DFT-r2SCAN run on NbFeIrAl (F-43m) finished: absorption cross section per particle volume (C_abs/V) for a small sphere immersed in water, 400 to 700 nm = 8.2 μm²/μm³, absorption cross section per particle volume (C_abs/V) for a small sphere immersed in water, 700 to 1350 nm = 4.2 μm²/μm³
DFT-r2SCAN run on Ac2VN3 (C2/c) finished: nearest-neighbour V–N distance = 1.85 Å, nearest-neighbour Ac–N distance = 2.68 Å
DFT-r2SCAN run on Y2Pd4InSn3 (P-4m2) finished: heat of formation = -0.7 eV atom⁻¹
r2SCAN+rVV10 run on YMgAlSe4 (Imma) finished: main component V_zz of the EFG tensor at Y = 3.20 ×10²¹ V/m², asymmetry parameter η of the Y EFG tensor = 0.08, main component V_zz of the EFG tensor at Mg = 0.52 ×10²¹ V/m², asymmetry parameter η of the Mg EFG tensor = 0.08, absolute value of the nuclear quadrupole coupling constant of magnesium = 2.48 MHz, position of the highest-frequency peak in the magnesium NQR spectrum = 0.743 MHz
r2SCAN+rVV10 run on C4H14Cl2N2OV (C2/c) finished: saturation magnetic polarisation J_s = 0.050 T
r2SCAN on a learned potential's paths run on Zn3(BO3)(PO4) (Cm), zinc vacancy migration, ion charge: 2, path: the easiest that leads in all three directions finished: migration energy for three-dimensional diffusion = 1.15 eV
DFT-HSE06 run on Si2N2O (Cmc21), vacancy–fluorine defect pair (V_{Si}–F_{O}) (remark: F_O–v_Si(-3) may not be converged; shallow levels aren't counted) finished: lowest stable q = -3 e
r2SCAN+D3(BJ) run on K2PtCl6-type Rb2TiCl6 finished: cell volume per atom = 27 Å^3/atom; vs experiment: volume = 27.13 Å³/atom (diffraction)